At the WC level, SnSi$_{3}$C$_{4}$ (P$\bar{4}$3m) shows a hole effective mass m$_{h}$* harmonically averaged over directions of 0.596 mₑ.
According to vdW-DF-cx, NiAs-type CuSn (at 4 GPa) has a lowest q = 0 optical phonon frequency ν$_{opt}$ (minus sign if imaginary) of 126.8 cm^-1.
At the r2SCAN, of the electrons alone, at long wavelengths level, AuNa$_{5}$Se$_{12}$ (P2$_{1}$) shows an optical birefringence of 0.096 and a refr. index of 2.665.
At the DFT (LDA) level, TiSi$_{2}$ (Fm$\bar{3}$m) (remark: without LO-TO splitting) shows a highest Γ-point phonon frequency of 314 cm^-1.
At the DFT-PBEsol level, Os2Al3 (I4/mmm) shows a V/N of 14 Å³ per atom.
According to PET-MAD-S 1.6+D3(BJ) (machine-learned potential), AlLaO$_{3}$ (I4/mcm) (+2% biaxial strain in the (001) plane) has a V/N of 11 Å³ per atom. When unstrained AlLaO3 (Pm-3m) is measured, the volume is 11.08 Å³/atom (diffraction).
At the r2SCAN+D4 level, ZrBr$_{3}$ (P6$_{3}$/mcm) shows a mass density of 4.34 g/cm³ and an energy relative to competing phases of 5 meV per atom. Experimentally, ZrBr3 (P63/mcm) has a density of 4.52 g/cm³ (hexagonal).
At the optB86b-vdW level, Si$_{4}$HBr (P2/m) shows an exfoliation energy of 15.1 meV/Å^2.
At the r2SCAN+rVV10 level, TiPtTl$_{2}$Se$_{4}$ (I4/mcm) shows a conduction-band density of states effective mass of 0.996 mₑ, a smallest principal value of the conduction-band effective mass tensor of 0.147 mₑ, a m*$_{e}$ along the heaviest axis of 0.695 mₑ, a splitting between the lowest and next conduction bands at the conduction band minimum of 0.35 eV, a density of states effective mass of holes m$_{dh}$ of 1.105 mₑ and a hole effective mass in the lightest direction of 0.404 mₑ.
At the DFT-r2SCAN level, LaCu2 (P6/mmm) shows a phonon resistivity ρ$_{ph}$ perpendicular to c at T = 300 K of 16.85 μΩ·cm, a c-axis ρ$_{e}$-ph at 300 K of 28.17 μΩ·cm, an electron-phonon coupling parameter of 0.458 and a mean free path of electrons at 300 K of 6.207 nm.
At the DFT-r2SCAN level, NaBrF4 (I4/mcm) shows a ΔH$_{f}$ of -1.7 eV atom⁻¹.
According to r2SCAN+rVV10, Ti$_{2}$RbHTe$_{2}$ (P4/mmm) has a mass density of 5.20 g/cm³, a cohesion energy of 3.90 eV atom⁻¹ and a N(E$_{F}$) of 0.472 per eV per atom.
At the r2SCAN+U level, NpFeSr$_{2}$O$_{6}$ (P2$_{1}$/c) shows a mass density of 6.79 g/cm³ and an energy relative to competing phases of -9 meV per atom.
At the DFT-r2SCAN level, Fe$_{2}$Ca$_{2}$SbO$_{8}$ (C2) shows a mass density of 4.50 g/cm³, an energy relative to competing phases of 58 meV per atom and a cohesion energy of 5.12 eV atom⁻¹.
At the DFT-r2SCAN level, PtRh$_{3}$ (I4/mmm) shows a mass density of 14.83 g/cm³, a cohesion energy of 5.52 eV atom⁻¹ and a N(E$_{F}$) of 1.42 per eV per atom.
According to PBE, Ir Σ5(310) GB + B + Ca has a specific grain-boundary energy of -0.976 J m-2, an average segregation energy of -1.87 eV per solute and an embrittlement potency of 0.804 eV per solute.
According to DFT-r2SCAN, Zr$_{4}$Li$_{3}$As$_{5}$ (P$\bar{3}$m1) has a shear modulus of 63 GPa and an elastic modulus of 155 GPa.
According to DFT-PBEsol, the neutral V$_{\mathrm{Ca}}$ defect in CaSeO$_{4}$ (P6$_{2}$22) (36-atom cell) (remark: doubtful: the moment doesn't fit the electron count, so bands are partly filled on this k-mesh) has a calculated widest DOS gap near the Fermi level E$_{F}$ of 3.554 eV and a calculated energy of the lowest unoccupied state relative to the highest occupied state of 0.000 eV.
According to DFT-PBEsol, AlNb$_{2}$C MAX phase (P6$_{3}$/mmc) (-3% biaxial strain in the (10-10) plane) has an electronic density of states near the Fermi level (within about 0.2 eV) of 0.390 states/eV per atom, an E(ε) − E(0) of 31.41 meV per atom and a half-trace of the in-plane stress tensor (compression negative) of -11.98 GPa.
According to Stillinger-Weber (force field), zinc-blende CdS (F$\bar{4}$3m) (+4.5% biaxial strain in the (001) plane, other dimensions held) has an E(ε) − E(0) of 42.44 meV per atom and a half-trace of the in-plane stress tensor (compression negative) of 5.613 GPa.
At the DFT-r2SCAN level, Ga$_{2}$PtCe (Cmcm) shows a max. atomic moment of 0.81 μ_B, a μ_0M_s of 0.00 T, a magnitude of the spin polarization at the Fermi level of 0.0 % and a magnetic energy difference ΔE = E$_{other}$ − E$_{FM}$ (lowest-energy other order) of -8 meV per magnetic atom.
According to DFT-HSE06, BiCuW2O8 (P-1) has a ΔH$_{f}$ of -1.7 eV atom⁻¹.
At the DFT-PBE level, H–Si(CH2)(NH)–O–Si–OH dimers at +2% strain shows a strain and steric energy of 1.81 eV per dimer.
At the DFT-r2SCAN level, Sn$_{4}$Pb$_{3}$Rh$_{3}$ (Im$\bar{3}$m) shows a V/N of 22 Å³ per atom.
At the DFT-PBEsol level, a nanosheet of MoTaSe$_{4}$ (Cm) (1 layer) (remark: doubtful: it includes the strain energy of another functional's geometry) shows a cleavage energy of 0.1 J m-2.
According to DFT-r2SCAN, Co$_{4}$ZrLuB$_{4}$ (P4/mmm) has a bulk modulus K of 180 GPa.
According to DFT-PBE, Mn$_{5}$ReH$_{3}$ (P31m) has a ΔH$_{f}$ of 0.0 eV atom⁻¹.
According to DFT-r2SCAN, Rh$_{2}$CaP$_{2}$ (I4/mmm) has a mass density of 6.57 g/cm³, an energy relative to competing phases of 32 meV per atom, a cohesion energy of 5.01 eV atom⁻¹ and a N(E$_{F}$) of 0.63 per eV per atom.
According to DFT-PBE, Zn$_{2}$HgCd$_{3}$S$_{6}$ (P3m1) has a V/N of 24 Å³ per atom.
According to PW91, W$_{3}$In (Fm$\bar{3}$m) (remark: doubtful: the cell and its end members may not have kept one structure) has a mixing energy relative to W and In in the Im$\bar{3}$m structure of 580.7 meV per atom.
At the r2SCAN+rVV10 level, Cs$_{2}$GeI$_{4}$ (Fmm2) shows a V/N of 46 Å³ per atom.
According to DFT-PBEsol, AlGa$_{2}$NAs$_{2}$ (Imm2) has a cell parameter a of 3.710 Å, a b-axis length of 3.781 Å, a lattice parameter c of 15.40 Å, a mass density of 5.077 g/cm³, an avg. NN distance r$_{NN}$ of 2.215 Å and a shortest interatomic contact of 2.012 Å.